Computed values

formula, space group, system, functional, remark, result, experiment
hcp Re, P63/mmc, at 600 K, DFT (r2SCAN), -, ω at 50% κph accumulation 115 cm^-1; ω at 90% κph accumulation 149 cm^-1, -
Y2PtS, R-3m, -, DFT (r2SCAN), -, distance between the nearest yttrium and platinum atoms 2.83 angstrom; distance between the nearest yttrium and sulfur atoms 2.87 angstrom, -
Cu2MgO3, Pmmn, compare: mixture, DFT-PBEsol, -, V0 (PBEsol) 9.96 Å3/atom; PBEsol formation energy -1.281 eV atom⁻¹; highest PBEsol on-site magnetic moment 0.33 μB, volume = 9.94 Å³/atom (diffraction)
K4GeO4, "P21/c, monoclinic", -, DFT (r2SCAN), -, calculated electronic band gap 3.51 eV, -
MnH2, Pbcn, on the lattice of MgH2, hybrid DFT (HSE06), -, calculated electronic band gap 0.00 eV, -
Tl3Ga3SSe5, "Cm, monoclinic", -, PBEsol+D3, doubtful: the gap is so narrow that the bands may be crossed or inverted, calculated smallest valence-to-conduction band gap at the same k-point 0.166 eV, -
CaAg2(SeO3)2, "C2/m, monoclinic", -, DFT (r2SCAN), -, E above hull 78 meV per atom; cohesive energy of the solid 3.87 eV atom⁻¹; mass per unit volume 5.35 g/cm3, -
BaPd2In5, Immm, -, DFT (r2SCAN), -, reflectance at a wavelength of 450 nm 59 %; reflectance at a wavelength of 550 nm 65 %; reflectance at a wavelength of 633 nm 68 %; reflectance at a wavelength of 650 nm 68 %, -
Tl2InBr5, "I4mm, tetragonal", -, hybrid DFT (HSE06), -, calculated electronic band gap 3.55 eV, -
a-Si21B35C44 (2.629 g/cc), -, -, r2SCAN+rVV10, a learned potential made the glass, elastic modulus 294.348 GPa; mean bond length 1.744 angstrom; per-atom formation energy 0.170 eV atom⁻¹; calculated pressure -3.052 GPa, -
PrB2C2, "P4/mbm, tetragonal", -, DFT (r2SCAN), -, ωp 5.1 eV; root mean square electron velocity on the Fermi surface 0.78 ×10⁶ m/s; total DOS at the Fermi level (both spins) 0.19 per eV per atom; λ 0.43; electron-phonon coupling parameter for transport 0.46; energy below which phonons contribute 50% of the transport coupling constant λtr 36 meV, -
Ag2MgCr2O8, "Amm2, orthorhombic", -, DFT (r2SCAN), -, r2SCAN Eg w/o SOC 1.38 eV, -
NaFe2O3, "P21/m, monoclinic", -, r2SCAN+U, -, 3d orbital population per Fe atom (occupied states) 5.9; occupied Fe 3d band centre relative to the VBM -5.35 eV; 2p orbital population per O atom (occupied states) 5.2; occupied O 2p band centre relative to the VBM -4.21 eV, -
"CdSe/ZnTe, (001) orientation, at the in-plane lattice constant of CdSe", -, -, HSE06 + SOC, -, conduction band discontinuity ΔEc (positive if higher in ZnTe) 1.344 eV; valence band discontinuity ΔEv (positive if higher in CdSe) -0.781 eV; calculated band gap of CdSe 1.387 eV; calculated band gap of ZnTe 1.951 eV, "the interface of ZnTe with CdSe: valence band offset = 0.64 eV (ZnTe's edge is the higher, film); the interface of ZnTe with CdSe (zincblende): conduction band offset = 1.22 eV (in size, film, type II alignment, x-ray photoelectron spectroscopy)"
YSb4Te7, "P-3m1, trigonal", -, r2SCAN+rVV10, -, 4d orbital population per Y atom (occupied states) 1.9; 5s orbital population per Sb atom (occupied states) 1.9; occupied Sb 5s band centre relative to EF -9.73 eV; 5p orbital population per Sb atom (occupied states) 2.8; 5s orbital population per Te atom (occupied states) 1.8; occupied Te 5s band centre relative to EF -12.03 eV, -
Ba2CaS3, P-3m1, -, r2SCAN0, -, calculated electronic band gap 3.95 eV, -